{"compound": "tetragonal GeO2(101) on an orthorhombic Ca2SnO4(111) substrate", "method": "r2SCAN+rVV10", "ideal work of separation [J m⁻²]": 1.41, "minimum distance across the interface d_min [Å]": 1.88, "interface dipole potential step ΔV [eV]": 2.48}
{"compound": "orthorhombic La3Pd3Cu2", "space_group": "Cmcm, #63", "method": "r²SCAN", "La 5d PDOS at E_F (states/eV/La atom)": 0.87, "La 4f PDOS at E_F (states/eV/La atom)": 0.066, "Pd 4d PDOS at E_F (states/eV/Pd atom)": 0.13, "Cu 3d PDOS at E_F (states/eV/Cu atom)": 0.079}
{"compound": "LaAsO3", "space_group": "R3m", "method": "SevenNet-0+D3(BJ) (machine-learned potential)", "Voigt–Reuss–Hill shear modulus [GPa]": 11.74, "VRH Young's modulus [GPa]": 32.49, "elastic tensor component C11 [GPa]": 100.0, "elastic tensor component C12 [GPa]": 72.74, "elastic tensor component C13 [GPa]": 36.79, "elastic tensor component C33 [GPa]": 34.55}
{"compound": "orthorhombic Cs3InI4", "space_group": "Cmmm, #65", "method": "r2SCAN+rVV10", "zz component of the In electric-field-gradient tensor in its principal axis system [×10²¹ V/m²]": 0.76, "asymmetry parameter η of the In EFG tensor": 0.47, "absolute value of the nuclear quadrupole coupling constant of indium [MHz]": 14.3, "highest nuclear quadrupole resonance frequency of indium [MHz]": 2.34}
{"compound": "cubic Li3VSe4", "space_group": "P-43m, #215", "method": "r2SCAN+rVV10 shifted to the HSE06 gap", "direct contribution to the absorption coefficient at 589 nm [per μm]": 0.00, "ideal solar cell efficiency for a 0.5 μm thick absorber with direct absorption only [%]": 4.2}
{"compound": "monoclinic Ti3Pt4Zn2", "space_group": "C2/m, #12", "method": "r²SCAN", "reflectance at a wavelength of 450 nm [%]": 45, "reflectance at a wavelength of 550 nm [%]": 48, "reflectance at a wavelength of 633 nm [%]": 53, "reflectance at a wavelength of 650 nm [%]": 54}
{"compound": "MgCrO4", "space_group": "Cmcm", "method": "r2SCAN+rVV10", "volume [A^3/atom]": 11.8, "experiment": "volume = 11.78 Å³/atom (diffraction)"}
{"compound": "HgTeCl", "system": "free-standing 2D crystal", "method": "r²SCAN", "ionisation energy [eV]": 5.68}